First-principles data

When ZrCaO3 (Pnma) is measured, the heat capacity is 99.55 J/(mol K) (296.1 K). With DFT-r2SCAN, we obtain for ZrCaO3 [R3c] a molar heat capacity at constant volume at 50 K of 11.0 J/(mol K), a molar heat capacity at constant volume at 100 K of 39.5 J/(mol K), a molar heat capacity at constant volume at 200 K of 80.5 J/(mol K), a molar heat capacity at constant volume at 298 K of 99.5 J/(mol K), a molar heat capacity at constant volume at 600 K of 117.0 J/(mol K) and a molar heat capacity at constant volume at 1000 K of 122.0 J/(mol K).
With PBEsol+DMFT, we obtain for CoInNi4 [Pm] a linear specific heat coefficient γ of 92.82 mJ/(mol K²).
With DFT-r2SCAN, we obtain for Si26Ta74 metallic glass (remark: a learned potential made the glass) a phonon entropy Sph (T = 300 K) of 4.07 k_B per atom and an E_ZPE of 33.8 meV per atom.
With DFT-r2SCAN, we obtain for IrRhYGe2 [I-4m2] a convex hull distance ΔE_hull of 3 meV per atom, an atomization energy per atom of 5.79 eV/atom, a density of states at the Fermi energy of 0.39 per eV per atom, a band-structure Sommerfeld coefficient γ_band of 4.60 mJ/(mol K²), a D_calc of 10.07 g/cm^3 and a heat of formation with spin-orbit effects included of -0.891 eV/atom.
With PBEsol+DMFT, we obtain for Ni6Rh3Co3Zr4 [Fmmm] a linear specific heat coefficient γ of 99.41 mJ/(mol K²).
Calculations on SnTi12Sb3 [Pmmm] with DFT-r2SCAN yield a convex hull distance ΔE_hull of 3 meV per atom, an atomization energy per atom of 4.61 eV/atom, a density of states at the Fermi energy of 0.86 per eV per atom, a band-structure Sommerfeld coefficient γ_band of 32.5 mJ/(mol K²), a D_calc of 6.12 g/cm^3 and a heat of formation with spin-orbit effects included of -0.415 eV/atom.
With a learned potential, harmonic, at constant volume, on a structure that the potential relaxed and DFT didn't, we obtain for TiNa3CsS4 [P-43m] a harmonic heat capacity at 298 K by a learned potential of 206.1 J/(mol K).
Calculations on Al2InSb3 [Cc] with r2SCAN+rVV10 yield a vibrational entropy at 50 K of 34.2 J/(mol K), a vibrational entropy at 100 K of 84.6 J/(mol K), a vibrational entropy at 200 K of 162.6 J/(mol K), a vibrational entropy at 298 K of 216.0 J/(mol K), a vibrational entropy at 600 K of 316.2 J/(mol K) and a vibrational entropy at 1000 K of 391.8 J/(mol K).
Calculations on Ti4BN2 [Cmcm] with DFT-r2SCAN yield a convex hull distance ΔE_hull of 26 meV per atom, an atomization energy per atom of 6.37 eV/atom, a density of states at the Fermi energy of 0.36 per eV per atom, a band-structure Sommerfeld coefficient γ_band of 5.88 mJ/(mol K²) and a D_calc of 4.98 g/cm^3.
Calculations on Co3Pd2Ge3 [P3m1] (on the lattice of Co3Pd2Ni3) with PBEsol+DMFT yield a linear specific heat coefficient γ of 24.232 mJ/(mol K²).
Calculations on Ce2NpN2Se2 [C2/m] with DFT-r2SCAN yield a convex hull distance ΔE_hull of 0.0 meV per atom, an atomization energy per atom of 5.84 eV/atom, a density of states at the Fermi energy of 0.10 per eV per atom, a band-structure Sommerfeld coefficient γ_band of 1.68 mJ/(mol K²), a D_calc of 7.64 g/cm^3 and a heat of formation with spin-orbit effects included of -1.983 eV/atom.
Calculations on GaCuIrMn [F-43m] with DFT-r2SCAN yield a convex hull distance ΔE_hull of 58 meV per atom, an atomization energy per atom of 4.57 eV/atom, a density of states at the Fermi energy of 0.29 per eV per atom, a band-structure Sommerfeld coefficient γ_band of 2.72 mJ/(mol K²), a D_calc of 11.77 g/cm^3 and a heat of formation with spin-orbit effects included of -0.286 eV/atom.
With r2SCAN+rVV10, we obtain for Sr5Sb3 [P6_3/mcm] a molar heat capacity at constant volume at 50 K of 111.2 J/(mol K), a molar heat capacity at constant volume at 100 K of 168.0 J/(mol K), a molar heat capacity at constant volume at 200 K of 190.4 J/(mol K), a molar heat capacity at constant volume at 298 K of 195.2 J/(mol K), a molar heat capacity at constant volume at 600 K of 198.4 J/(mol K) and a molar heat capacity at constant volume at 1000 K of 199.2 J/(mol K).
With DFT-r2SCAN, we obtain for LaPt2ZnGa2 [P-3m1] a convex hull distance ΔE_hull of 63 meV per atom, an atomization energy per atom of 4.61 eV/atom, a density of states at the Fermi energy of 0.50 per eV per atom, a band-structure Sommerfeld coefficient γ_band of 7.02 mJ/(mol K²), a D_calc of 10.69 g/cm^3 and a heat of formation with spin-orbit effects included of -0.853 eV/atom.
With r2SCAN+rVV10, we obtain for SnCaS2F [P4/nmm] a convex hull distance ΔE_hull of 45 meV per atom, an atomization energy per atom of 4.54 eV/atom, a density of states at the Fermi energy of 0.13 per eV per atom, a band-structure Sommerfeld coefficient γ_band of 1.50 mJ/(mol K²), a D_calc of 4.05 g/cm^3 and a heat of formation with spin-orbit effects included of -1.997 eV/atom.
With r2SCAN+U, we obtain for VSb2O5 [Pnma] a vibrational entropy at 50 K of 20.8 J/(mol K), a vibrational entropy at 100 K of 56.8 J/(mol K), a vibrational entropy at 200 K of 124.0 J/(mol K), a vibrational entropy at 298 K of 179.2 J/(mol K), a vibrational entropy at 600 K of 298.4 J/(mol K) and a vibrational entropy at 1000 K of 395.2 J/(mol K).
Calculations on SnPb7Te8 [Fm-3m] with r2SCAN+rVV10 yield a vibrational entropy at 50 K of 221 J/(mol K), a vibrational entropy at 100 K of 450 J/(mol K), a vibrational entropy at 200 K of 714 J/(mol K), a vibrational entropy at 298 K of 870 J/(mol K), a vibrational entropy at 600 K of 1147 J/(mol K) and a vibrational entropy at 1000 K of 1350 J/(mol K).
Calculations on GaPd2Mg3 [Fd-3m] with DFT-r2SCAN yield a convex hull distance ΔE_hull of 0.0 meV per atom, an atomization energy per atom of 3.30 eV/atom, a density of states at the Fermi energy of 0.40 per eV per atom, a band-structure Sommerfeld coefficient γ_band of 5.70 mJ/(mol K²) and a D_calc of 5.68 g/cm^3.
With DFT-r2SCAN, we obtain for NiAl3 with Fe on 2 of 8 Ni sites and In on 10 of 24 Al sites (remark: it fails the test of stability) a relative volume change upon formation from the pure elements of -7.42 %, a formation enthalpy of -0.174 eV/atom and an energy with respect to the most stable combination of other phases of 0.17 eV/atom.
With DFT-r2SCAN, we obtain for UNpN4 [R-3m] a convex hull distance ΔE_hull of 94 meV per atom, an atomization energy per atom of 6.17 eV/atom, a density of states at the Fermi energy of 0.42 per eV per atom, a band-structure Sommerfeld coefficient γ_band of 5.88 mJ/(mol K²), a D_calc of 12.21 g/cm^3 and a heat of formation with spin-orbit effects included of -1.408 eV/atom.
With r2SCAN+rVV10, we obtain for Ag2ICl6 [C2/c] a convex hull distance ΔE_hull of 40 meV per atom, an atomization energy per atom of 2.21 eV/atom, a density of states at the Fermi energy of 0.36 per eV per atom, a band-structure Sommerfeld coefficient γ_band of 7.74 mJ/(mol K²), a D_calc of 3.68 g/cm^3 and a heat of formation with spin-orbit effects included of -0.474 eV/atom.
Experimentally, Ca5(PO4)3F (P63/m) has a heat capacity of 376 J/(mol K) (298.15 K, evaluated compilation). With r2SCAN, harmonic, at constant volume, we obtain for Ca5(PO4)3F [P63/m] a harmonic vibrational heat capacity at 298 K calculated with r2SCAN of 368 J/(mol K).
With r2SCAN+rVV10, we obtain for a-Al0.59Si0.33Sr0.08O1.625 (remark: a learned potential made the glass) a phonon entropy Sph (T = 300 K) of 1.74 k_B per atom and an E_ZPE of 93.4 meV per atom.
Calculations on Ti10BSb6 [P-31m] with DFT-r2SCAN yield a convex hull distance ΔE_hull of 0.0 meV per atom, an atomization energy per atom of 4.65 eV/atom, a density of states at the Fermi energy of 0.67 per eV per atom, a band-structure Sommerfeld coefficient γ_band of 26.9 mJ/(mol K²), a D_calc of 6.73 g/cm^3 and a heat of formation with spin-orbit effects included of -0.629 eV/atom.
Calculations on Al2VNb [P4/mmm] with DFT-r2SCAN yield a convex hull distance ΔE_hull of 76 meV per atom, an atomization energy per atom of 4.90 eV/atom, a density of states at the Fermi energy of 0.35 per eV per atom, a band-structure Sommerfeld coefficient γ_band of 3.32 mJ/(mol K²) and a D_calc of 5.27 g/cm^3.
Calculations on ZrPu3K4Te8 [R-3m] with r2SCAN+rVV10 yield a convex hull distance ΔE_hull of 5 meV per atom, an atomization energy per atom of 3.93 eV/atom, a density of states at the Fermi energy of 0.59 per eV per atom, a band-structure Sommerfeld coefficient γ_band of 22.2 mJ/(mol K²), a D_calc of 5.86 g/cm^3 and a heat of formation with spin-orbit effects included of -1.355 eV/atom.
With DFT-r2SCAN, we obtain for GaZn6Rh5 [Immm] a convex hull distance ΔE_hull of 73 meV per atom, an atomization energy per atom of 3.68 eV/atom, a density of states at the Fermi energy of 0.23 per eV per atom, a band-structure Sommerfeld coefficient γ_band of 6.5 mJ/(mol K²) and a D_calc of 10 g/cm^3.
Calculations on Pd8Al2S [C2/m] with DFT-r2SCAN yield a convex hull distance ΔE_hull of 32 meV per atom, an atomization energy per atom of 4.44 eV/atom, a density of states at the Fermi energy of 0.38 per eV per atom, a band-structure Sommerfeld coefficient γ_band of 9.7 mJ/(mol K²) and a D_calc of 9.55 g/cm^3.
Calculations on Cu3Sn with 6 of 30 Cu atoms replaced by Pd and 4 of 10 Sn atoms by Bi with DFT-r2SCAN (remark: it fails the test of stability) yield a relative volume change upon formation from the pure elements of -9.99 %, a formation enthalpy of -0.0485 eV/atom and an energy with respect to the most stable combination of other phases of 0.12 eV/atom.
Calculations on HoNiC2 [Amm2] with DFT-r2SCAN yield a vibrational entropy at 50 K of 6.0 J/(mol K), a vibrational entropy at 100 K of 23.6 J/(mol K), a vibrational entropy at 200 K of 57.2 J/(mol K), a vibrational entropy at 298 K of 84.8 J/(mol K), a vibrational entropy at 600 K of 142.8 J/(mol K) and a vibrational entropy at 1000 K of 190.4 J/(mol K).
With r2SCAN+rVV10, we obtain for KNaTe [Pnma] a vibrational entropy at 50 K of 21.6 J/(mol K), a vibrational entropy at 100 K of 55.8 J/(mol K), a vibrational entropy at 200 K of 101.7 J/(mol K), a vibrational entropy at 298 K of 130.5 J/(mol K), a vibrational entropy at 600 K of 182.1 J/(mol K) and a vibrational entropy at 1000 K of 219.9 J/(mol K).
With DFT-r2SCAN, we obtain for β-KSiH3 [Pnma] a molar heat capacity at constant volume at 50 K of 23.0 J/(mol K), a molar heat capacity at constant volume at 100 K of 42.0 J/(mol K), a molar heat capacity at constant volume at 200 K of 60.0 J/(mol K), a molar heat capacity at constant volume at 298 K of 71.5 J/(mol K), a molar heat capacity at constant volume at 600 K of 94.0 J/(mol K) and a molar heat capacity at constant volume at 1000 K of 109.0 J/(mol K).